Simulation summary

RbAgBr3 (I4/mmm, No. 139)
functional: r2SCAN+rVV10
magnetic moment: 0.00 μB/atom

YbC6 (P63/mmc)
functional: r²SCAN
magnetic moment: 0.00 μB/atom

MnRhP (P-62m)
functional: PBE
magnetic moment: 1.04 μB/atom
lab value: saturation moment per atom = 1 μB (4.2 K, magnetization)

PbTaS2 (R-3m, No. 166)
functional: r²SCAN
magnetic moment: 0.00 μB/atom

SmCd2 (Fd-3m, No. 227)
functional: PBE
remark: 4f moments left out
magnetic moment: 0.00 μB/atom

BeF2 (Amm2)
functional: PBE
magnetic moment: 0.00 μB/atom

NaPb5 (Cmmm)
functional: r²SCAN
magnetic moment: 0.00 μB/atom

Tl2AuPSe4 (P21/m, No. 11)
functional: r2SCAN+rVV10
magnetic moment: 0.00 μB/atom

InNbS2 (P-6m2, No. 187)
functional: rev-vdW-DF2
magnetic moment: 0.00 μB/atom

SrAl2Te4 (I422, No. 97)
functional: r2SCAN+rVV10
magnetic moment: 0.00 μB/atom

MgZn2P2 (R3m)
functional: r2SCAN+rVV10
magnetic moment: 0.00 μB/atom

CsCa2Cl5 (I4/mcm, No. 140)
functional: r2SCAN+rVV10
magnetic moment: 0.00 μB/atom

Sr2MgWO6 (I4/m, No. 87)
functional: r2SCAN+rVV10
magnetic moment: 0.00 μB/atom

CaFe12 (I4/mmm, No. 139)
functional: r²SCAN
magnetic moment: 2.40 μB/atom

Li2CoRhO4 (Imma, No. 74)
functional: r2SCAN+U
magnetic moment: 0.00 μB/atom

Rb2CuRhBr6 (Fm-3m, No. 225)
functional: r2SCAN+rVV10
magnetic moment: 0.00 μB/atom

Na2CoF6 (P-31m, No. 162)
functional: r2SCAN+U
magnetic moment: 0.00 μB/atom

beta-Mg2P2O7 (C2/m)
functional: PBE
magnetic moment: 0.00 μB/atom

Na2Zn3As2Te (P63mc, No. 186)
functional: PBE
magnetic moment: 0.00 μB/atom

SrZn2P2 (P-3m1, No. 164)
functional: LAK
magnetic moment: 0.00 μB/atom

BiSnTe (P3m1, No. 156)
functional: r2SCAN+rVV10
magnetic moment: 0.00 μB/atom

Gd3Pd6Si4 (Cmmm, No. 65)
functional: r²SCAN
remark: the magnetic order is undecided
magnetic moment: 0.00 μB/atom

ZrCl3 (P63/mcm)
functional: rVV10
magnetic moment: 0.00 μB/atom

Ba4Ti3Si3O16 (Cm, No. 8)
functional: r²SCAN
magnetic moment: 0.00 μB/atom

Li2CdGeSe4 (Pmn21, No. 31)
functional: r²SCAN
magnetic moment: 0.00 μB/atom

Ba2Rh3Bi (R-3m, No. 166)
functional: r²SCAN
magnetic moment: 0.00 μB/atom

Ba2CeTa2N6 (I4/mmm, No. 139)
functional: r2SCAN+rVV10
magnetic moment: 0.00 μB/atom

Fe3Sc3Ga2Se12 (P63)
functional: r²SCAN
remark: the magnetic order is undecided
magnetic moment: 0.23 μB/atom

beta-Mn-type Mo3Al2C
functional: r²SCAN
magnetic moment: 0.00 μB/atom

In2SeS (P4/mmm)
functional: r²SCAN
magnetic moment: 0.00 μB/atom

Lu2Mn2Se5 (C2/m)
functional: r2SCAN+rVV10
magnetic moment: 0.00 μB/atom

α-ZnMoO4
functional: r²SCAN
magnetic moment: 0.00 μB/atom